Computed values

With DFT (r2SCAN), we obtain for SrIrSi (strontium iridium silicide) (P2_13) a V/N of 23 Å^3/atom.
With hybrid DFT (HSE06), we obtain for CsLuO2 (cesium lutetium oxide) (P6_3/mmc) a V/N of 18 Å^3/atom.
With DFT (PBEsol), we obtain for the Pt-Cu compound PtCu3 (Pmmm) a V/N of 12 Å^3/atom.
Calculations on In2GaAlSb4 (indium gallium aluminum antimonide) (P-4m2) with DFT (PBEsol) yield a V/N of 31 Å^3/atom.
With DFT (r2SCAN), we obtain for RhCu2 (P-3m1) a V/N of 12 Å^3/atom.
Calculations on NbVC2 (niobium vanadium carbide) (P-6m2) with PET-OMat-S (machine-learned potential) yield a V/N of 12 Å^3/atom.
With r2SCAN+rVV10, we obtain for Nb2CCl2 MXene (P-3m1) a V/N of 17 Å^3/atom.
Calculations on spinel Li2MoO4 with DFT (PBE) yield a V/N of 11 Å^3/atom. As measured, Li2MoO4 (R-3) has a volume of 13.49 Å³/atom (150 K, diffraction).